Calculated properties

PET-OMat-S (machine-learned potential) predicts that Mg4LaAl3 (P4/mmm) has a volume of 24 Å³ per atom.
r²SCAN+rVV10 gives rhombohedral RbGdSe2 (R-3m) a volume of 31 Å³ per atom. In experiments on RbGdSe2 (R-3m), the volume is 30.84 Å³/atom (153 K, diffraction).
GGA-PBEsol gives trigonal Hg3SeTe2 (P3m1) a volume of 33 Å³ per atom.
PET-OMAD-S (machine-learned potential) gives trigonal MgZnSe2 (P3m1) a volume of 24 Å³ per atom.
r²SCAN gives orthorhombic LaMgIn2 (Cmcm) a volume of 27 Å³ per atom.
r²SCAN gives BeAl2SiN4 (Pc) a volume of 9 Å³ per atom.
MACE-MPA-0+D3(BJ) (machine-learned potential) gives monoclinic Hf2Zr2Se7Te (Pm) (+0.75% [100] uniaxial strain) a volume of 25 Å³ per atom.
r²SCAN predicts that Pb2Nb2O3(SeO3)4 (C2/c) has a volume of 16 Å³ per atom. Measurements on it find a volume of 15.45 Å³/atom (293 K, diffraction).
r²SCAN+rVV10 predicts that monoclinic HfPt2S6 (C2/m) has a volume of 21 Å³ per atom.
GGA-PBEsol predicts that orthorhombic KAg3F6 (Cmmm) has a volume of 16 Å³ per atom.
r²SCAN gives orthorhombic SrCaPt10 (Pmmm) a volume of 18 Å³ per atom.
B3LYP gives Li2Ti3Pd2AgInAl2 (Imm2) a volume of 16 Å³ per atom.
GGA-PBEsol gives monoclinic Ta2Se3 (P2_1/m) (under biaxial strain of +1.5% in the (100) plane) a volume of 20 Å³ per atom.
r²SCAN gives orthorhombic Ca3Au9Sb2 (Immm) a volume of 22 Å³ per atom.
vdW-DF3-opt2 gives rhombohedral NaZnF3 (R3c) a volume of 12 Å³ per atom. When NaZnF3 (Pnma) is measured, the volume is 11.72 Å³/atom (293 K, diffraction).
r²SCAN+U predicts that monoclinic K3NiPd3O8 (C2/m) has a volume of 13 Å³ per atom.
HSE06 gives PbGe2Si5 (Pmm2) a volume of 23 Å³ per atom.
r²SCAN+D4 predicts that monoclinic GeSiSe3 (P2_1/c) has a volume of 26 Å³ per atom.
r²SCAN predicts that tetragonal Sr4Al6CrO16 (I-4m2) has a volume of 16 Å³ per atom. Experiment gives Sr4Al6CrO16 (Pna21) a volume of 15.52 Å³/atom (diffraction).
r²SCAN gives tetragonal CaRhPt2B (P4/mmm) a volume of 15 Å³ per atom.
revTPSS predicts that HfScB4 (P6/mmm) has a volume of 10 Å³ per atom.
r²SCAN+rVV10 gives triclinic C10H6Br2O2S3 (P-1) a volume of 13 Å³ per atom. Experiment gives C10H6Br2O2S3 (P-1) a volume of 13.64 Å³/atom (100 K, diffraction).
GGA-PBEsol gives cubic MgNiIrIn (F-43m) a volume of 15 Å³ per atom.
r²SCAN gives monoclinic Hf2ZrNi4As4 (Pm) a volume of 16 Å³ per atom.